First-principles data

Pa2Ru3Ge in #166 by r2SCAN meta-GGA -> density ρ 13.28 g/cm^3, E_compound − E_competing phases 41 meV atom⁻¹, E_coh 6.48 eV atom⁻¹, DOS at the Fermi level 0.91 per eV per atom
scheelite thulium vanadate by r2SCAN meta-GGA -> density ρ 6.94 g/cm^3, E_compound − E_competing phases 22 meV atom⁻¹
Cs3KF4 in #221 by PBE+D3(BJ) -> volume per atom 26.4 Å³ per atom
rock-salt NaCl in Fm-3m by DFT (PBEsol) -> C44 12.12 GPa, VRH Poisson's ratio 0.254, isotropic aggregate V_P 4.627 km/s, shear sound speed (polycrystalline) 2.656 km/s, Debye temperature Θ_D from the average sound velocity 314.0 K [observed: C44 = 12.6 GPa (rocksalt, single crystal, adiabatic), Poisson's ratio = 0.25 (cubic, polycrystal, 293 K), longitudinal speed of sound = 4.6 km/s (halite), transverse speed of sound = 2.65 km/s (halite), Debye temperature = 281 K (rock salt)]
Fe6Co9Cu in Pm-3m, double counting: fixed, kelvin: 600 by PBEsol+DMFT at 600 K with a fixed double counting, paramagnetic -> DMFT gap in the paramagnetic phase 0.0 eV, maximum persistent local moment μ_loc (one Cartesian component, paramagnetic DMFT) 2.4 μB, largest instantaneous local magnetic moment along one axis from DMFT 2.70 μB
Ra2RuH6 in #225, (111) face by r2SCAN+rVV10 -> surface energy σ 0.51 J/m^2
Sr2AsBr in R-3m by WC -> C13 21.68 GPa, C33 42.54 GPa, C44 20.83 GPa, VRH Poisson's ratio 0.251, isotropic aggregate V_P 3.698 km/s, shear sound speed (polycrystalline) 2.131 km/s
spinel cadmium indium selenide by r2SCAN+rVV10 -> net magnetization 0.00 μB/atom
ZrWTe8 in P422 by PET-MAD-S 1.6 (machine-learned potential) -> min. optical phonon freq. at Γ (imag. as negative) 59.40 1/cm
Ti2In5 in #127 by r2SCAN+rVV10, from the Fermi surface -> average plasma frequency ω_p 2.27 eV
RbAlS2 in #15 by r2SCAN+rVV10 -> volume per atom 27.6 Å³ per atom
KNaNi2H6 in P63/mmc by r2SCAN meta-GGA -> net magnetization 0.00 μB/atom
LaGaSi in #109 by DFT (PBE) -> density ρ 5.81 g/cm^3, E_compound − E_competing phases -39 meV atom⁻¹, E_coh 4.53 eV atom⁻¹, DOS at the Fermi level 0.30 per eV per atom
tetragonal barium titanate by rigid-ion Morse (force field) (remark: doubtful) -> volume per atom 12.8 Å³ per atom [observed: volume = 12.86 Å³/atom (diffraction)]
GdHfH4 in #123 by r2SCAN meta-GGA -> density ρ 9.22 g/cm^3, E_compound − E_competing phases 3 meV atom⁻¹, E_coh 3.92 eV atom⁻¹, DOS at the Fermi level 0.15 per eV per atom
MnPdAs in #129 by r2SCAN meta-GGA -> density ρ 8.03 g/cm^3, E_compound − E_competing phases 37 meV atom⁻¹, E_coh 3.82 eV atom⁻¹, DOS at the Fermi level 0.29 per eV per atom
NaBiTe2 in #166 by DFT (PBEsol) -> min. optical phonon freq. at Γ (imag. as negative) 72.17 1/cm, κ_l,avg (300 K) 1.274 W/(m·K), phonon thermal conductivity perpendicular to the c-axis at 300 K 1.464 W/(m·K), c-axis κ_lat at 300 K 0.894 W/(m·K), direction-averaged lattice contribution to the thermal conductivity at 300 K with every element isotopically pure 1.282 W/(m·K) [observed: NaBiTe2 (alloy, Fm-3m): thermal conductivity = 0.64 W/(m K) (300 K)]
Cs3TlAs4F16 in P1 by r2SCAN meta-GGA -> volume per atom 20.2 Å³ per atom
Li4RhH4 in #87 by r2SCAN+rVV10 -> volume per atom 8.7 Å³ per atom [observed: volume = 9.18 Å³/atom (diffraction)]
zinc-blende gallium arsenide in #216, shear strain of +0.75% between the [110] and [001] directions by DFT (PBEsol) -> min. optical phonon freq. at Γ (imag. as negative) 266.6 1/cm, κ_l,avg (300 K) 36.03 W/(m·K), direction-averaged lattice contribution to the thermal conductivity at 300 K with every element isotopically pure 36.77 W/(m·K) [observed: unstrained GaAs (F-43m): thermal conductivity = 0.46 W/(cm K) (high resistivity)]
AlB2-type vanadium diboride in #191, +1.5% strain applied along the [11-20] axis by PET-OMAD-S (machine-learned potential) -> E(ε) − E(0) 3.244 meV atom⁻¹, uniaxial tensile stress (negative in compression) 8.732 GPa
cubic titanium carbide, shear strain of +1.12% between the [110] and [001] directions by MEAM (force field) -> min. optical phonon freq. at Γ (imag. as negative) 691.4 1/cm
Mg2Ti2AlB10 in #191 by r2SCAN meta-GGA -> room-temperature resistivity 6.6 uOhm cm
CsAuSe2 in #127 by r2SCAN+rVV10 -> low-frequency dielectric constant 8.7